At the GGA-PBEsol level, rhombohedral PbSnS₂ (R-3m) (remark: without LO-TO splitting) shows a top zone-centre optical mode of 227 cm-1.
According to r2SCAN+rVV10, monoclinic Bi₄Re₂O₁₃ (P2₁) (remark: without LO-TO splitting) has a top zone-centre optical mode of 995 cm-1.
According to PET-OMAD-S (machine-learned potential), rhombohedral Sb (R-3m) (at 2 GPa) (remark: without LO-TO splitting) has a top zone-centre optical mode of 125 cm-1. When Sb (R-3m) at ambient pressure is measured, the highest zone-centre phonon is 150.8 cm⁻¹ (single crystal, 290 K, femtosecond pump-probe reflectivity).
According to r2SCAN+rVV10, KPF6 (R-3) (remark: without LO-TO splitting) has a top zone-centre optical mode of 807 cm-1.
According to GGA-PBEsol, rock salt PbSe (-1.5% equibiaxial strain in (111)) (remark: without LO-TO splitting) has a top zone-centre optical mode of 60 cm-1. As measured, unstrained PbSe (NaCl type, Fm-3m) has a zone-centre TO phonon of 44 cm⁻¹ (77 K).
At the GGA-PBEsol level, tetragonal AlB₂P₂As (I-4m2) (+1% [001] uniaxial strain) (remark: without LO-TO splitting) shows a top zone-centre optical mode of 691 cm-1.
At the GGA-PBEsol level, breithauptite (NiSb) (remark: without LO-TO splitting) shows a top zone-centre optical mode of 265 cm-1.
At the r2SCAN+rVV10 level, orthorhombic Ca₂CuAlC₂ (Ibam) (remark: without LO-TO splitting) shows a top zone-centre optical mode of 524 cm-1.
According to r²SCAN, PtCu2Al (P-3m1) (remark: without LO-TO splitting) has a top zone-centre optical mode of 333 cm-1.
According to PET-OMAD-S (machine-learned potential), TlSe-type TlInTe₂ (I4/mcm) (remark: without LO-TO splitting) has a top zone-centre optical mode of 182 cm-1.
At the GGA-PBEsol level, YScInN3 (I4mm) (remark: without LO-TO splitting) shows a top zone-centre optical mode of 576 cm-1.
According to GGA-PBEsol, GaAl2AsSb2 (I-4m2) (remark: without LO-TO splitting) has a top zone-centre optical mode of 344 cm-1.
At the SCC-DFTB (tight binding) level, hcp Ag (P63/mmc) (+2% uniaxial strain along [1-100]) (remark: without LO-TO splitting) shows a top zone-centre optical mode of 105 cm-1.
At the GGA-PBEsol level, L21 ScNi₂Ga (remark: without LO-TO splitting) shows a top zone-centre optical mode of 278 cm-1.
At the GGA-PBEsol level, trigonal AuAg₂Sb (P-3m1) (remark: without LO-TO splitting) shows a top zone-centre optical mode of 162 cm-1.
According to GGA-PBEsol, rutile GeO2 (P42/mnm) (remark: without LO-TO splitting) has a top zone-centre optical mode of 817 cm-1. As measured, GeO2 (P42/mnm) has a highest zone-centre phonon of 873 cm⁻¹ (rutile-type, 300 K, micro-Raman spectroscopy).